Computed values

Ti2Ga5Ge (space group Cmmm) by r2SCAN → volume 15.4 Å³/atom
huntite-type YFe3(BO3)4 (space group R32) by r2SCAN+U → volume 10.0 Å³/atom
Sc5Ge3 (space group P63/mcm), +0.8% uniaxial strain along [1-100] by HISS → volume 20.0 Å³/atom
ZrTeS4 (space group P2/m) by HSE06+D3(BJ) → volume 22.3 Å³/atom
Y3Ni3Zn (space group Cmcm) by r2SCAN → volume 18.8 Å³/atom
K3Bi5Cu2S10 (space group Pnnm) by r2SCAN+rVV10 → volume 25.1 Å³/atom; vs observed: volume 25.30 Å³/atom (diffraction)
C13H15FN2O3 (space group P-1) by r2SCAN+rVV10 → volume 8.7 Å³/atom
Magnéli phase Ti5O9 by HSE06 → volume 10.6 Å³/atom; vs observed: volume 10.61 Å³/atom (diffraction)
Ti5ZnSb2 (space group I4/mcm) by r2SCAN+rVV10 → volume 17.4 Å³/atom
VFe9Co2Si4 (space group Cmmm) by r2SCAN → volume 11.0 Å³/atom
Ba3FeIr2O9 (space group P63/mmc) by r2SCAN+U → volume 13.6 Å³/atom
α-PbO2, +0.8% uniaxial strain along [001] by optPBE-vdW → volume 14.5 Å³/atom; vs observed: unstrained PbO2 (Pbcn): volume 13.49 Å³/atom (diffraction)
RbLiSe (space group P-6m2) by r2SCAN → volume 28.2 Å³/atom
Y2SbO5 (space group P21/m) by r2SCAN+rVV10 → volume 13.5 Å³/atom
MgNi2Zn (space group I4/mmm) by r2SCAN → volume 12.4 Å³/atom
Fe11Si (space group Cmmm), at 6 GPa by SevenNet-0 (machine-learned potential) → volume 11.1 Å³/atom